- Br2ClCs3 [P-3m1, #164]: DFT (LDA) mean high-frequency relative permittivity 3.315, orientationally averaged refractive index in the long-wavelength limit 1.821, birefringence (ne − no) 0.000
- CrMnO3 [Im-3, #204]: DFT-r2SCAN calculated density 5.28 g/cm3, cohesion energy 5.22 eV per atom, DOS at EF 0.41 per eV per atom
- Cl7Co2W [P2/c, #13]: r2SCAN+U+rVV10 magnetization 0.27 T
- GaTe2Tl [I4/mcm, #140]: DFT-r2SCAN ΔHf -0.46 eV per atom
- Pb3Yb5 [P63/mcm, #193]: DFT-r2SCAN calculated density 9.89 g/cm3, decomposition energy (negative if stable) -1 meV per atom, cohesion energy 2.97 eV per atom, DOS at EF 2.31 per eV per atom
- AsCuNa2 [Cmcm, #63]: DFT-r2SCAN calculated density 3.70 g/cm3, decomposition energy (negative if stable) -30 meV per atom, cohesion energy 2.70 eV per atom
- La2WO6 [Ccce]: DFT-PBE mean atomic volume 15.3 Å³ per atom [experiment: La2WO6 (Pmn21): volume 15.04 Å³/atom (298 K, diffraction)]
- CoF3H4N [I4/mcm, #140]: r2SCAN+rVV10 max. AM spin splitting 0.02 eV, average altermagnetic (AM) splitting of opposite-spin bands 0.003 eV, energy gain of the most stable altermagnetic configuration over the lowest non-altermagnetic one 60.7 meV per magnetic atom
- delafossite CuInO2 [R-3m, #166]: DFT-PBEsol (remark: doubtful) static εr 8.8
- Al3As2P [P3m1, #156], biaxial ε∥ = +2%, (10-10) plane: DFT (LDA) hole effective mass (harmonic mean over directions) 0.253 m_e
- antiperovskite Ca3NSb, under uniaxial strain of +2.4% in the [001] direction: PBE+D3 computed band gap 0.30 eV
- PbF2 [Fm-3m], at 15 GPa: DFT (LDA) mean atomic volume 14.3 Å³ per atom [experiment: PbF2 (Fm-3m) at ambient pressure: volume 17.46 Å³/atom (diffraction)]
- La2O10Ti3Tl2 [C2/m, #12]: DFT-r2SCAN calculated density 6.96 g/cm3, decomposition energy (negative if stable) 10 meV per atom, cohesion energy 6.28 eV per atom
- Li2Rb2Te4Zr [P42/mcm, #132]: DFT-r2SCAN static εr 8.4
- MgO12Rb2Sb4 [P-31m, #162]: r2SCAN+rVV10 calculated density 4.52 g/cm3, decomposition energy (negative if stable) 144 meV per atom, cohesion energy 4.33 eV per atom, DOS at EF 0.27 per eV per atom
- Mn2O12PrSb3 [P3, #143]: r2SCAN+U ΔHf -2.07 eV per atom
- rock-salt CTi, biaxial ε∥ = +0.8%, (110) plane: DFT-PBEsol (remark: without LO-TO splitting) highest optical phonon frequency at Γ 542 cm⁻¹
- AgAsLi2 [F-43m, #216]: r2SCAN+rVV10 calculated density 5.33 g/cm3, decomposition energy (negative if stable) 40 meV per atom, cohesion energy 2.88 eV per atom
- AlO6SeY [P312, #149]: DFT-r2SCAN calculated density 4.86 g/cm3, decomposition energy (negative if stable) 21 meV per atom, cohesion energy 5.39 eV per atom
- hcp Y [P63/mmc]: DFT-r2SCAN basal-plane ρe-ph at 300 K 90.01 μΩ cm, c-axis ρe-ph at 300 K 36.78 μΩ cm, electron-phonon interaction constant lambda 0.713, average distance an electron travels between collisions at 300 K 1.975 nm [experiment: resistivity 72 μΩ cm (hexagonal, in the basal plane), resistivity 35.5 μΩ cm (along c, 295 K, handbook value), electron–phonon coupling constant 0.3 (α)]
- Fe4Ge2Tm [P42/mnm, #136]: DFT-r2SCAN (remark: 4f levels left out) computed band gap 0.00 eV
- AlO6TaTh [Cm, #8]: DFT-HSE06 computed smallest direct gap 5.51 eV
- NbRu2Ti [Fm-3m, #225]: PET-OMAD-S (machine-learned potential) Voigt–Reuss–Hill shear modulus 71.28 GPa, E_VRH 193.4 GPa, second-order elastic constant C11 305.7 GPa, second-order elastic constant C12 184.2 GPa, second-order elastic constant C44 79.30 GPa, VRH Poisson's ratio 0.356
- Cl3ISe [I-43m, #217]: r2SCAN+D4 computed band gap 2.75 eV
- GaHfPt [F-43m, #216]: DFT-r2SCAN mean atomic volume 19.6 Å³ per atom
- Hf2LaS6Tl [Pmc21, #26]: DFT-r2SCAN ΔHf -1.77 eV per atom
- C54 NbSi2 [Fddd, #70]: DFT-PBEsol near-Fermi-level density of states (DOS, window half-width ≈ 0.2 eV) 0.330 states/eV per atom, direction-averaged ωp 3.875 eV, orientation-averaged ρλ product 17.44 10⁻¹⁶ Ω m² [experiment: NbSi2 (P6222): plasma energy 2.3 eV (optical)]
- D022 Al3Ti, biaxial ε∥ = -0.75%, (001) plane: DFT-PBEsol ε⊥ (normal to the (001) plane) 0.288 %
- LiNbO3 [I4mm, #107]: DFT-r2SCAN computed band gap 2.55 eV [experiment: LiNbO3 (R3c): band gap 4.19 eV (ultraviolet reflectivity)]
- Fe2NaO3 [Pc, #7]: r2SCAN+U largest local moment 3.91 Bohr magnetons, magnetization 0.00 T, energetic preference for ferromagnetism over the lowest-lying alternative ordering -37 meV per magnetic atom
- Ba2BiPd2 [Immm, #71]: the learned potential PET-MAD, at its own relaxed structure and not DFT's MLIP-relaxed volume 28.55 Å³ per atom, formation energy ΔEf with structures relaxed and evaluated by a machine-learned interatomic potential -0.792 eV per atom, energy relative to competing phases from a machine-learning potential at its own optimized geometries 77 meV per atom
- ordered Ga0.6Al0.4As0.6Sb0.4 [R3m, #160]: PET-OMat-S (machine-learned potential) Voigt–Reuss–Hill shear modulus 32.41 GPa, E_VRH 81.04 GPa, second-order elastic constant C11 100.9 GPa, second-order elastic constant C12 31.98 GPa, second-order elastic constant C13 27.28 GPa, second-order elastic constant C33 111.8 GPa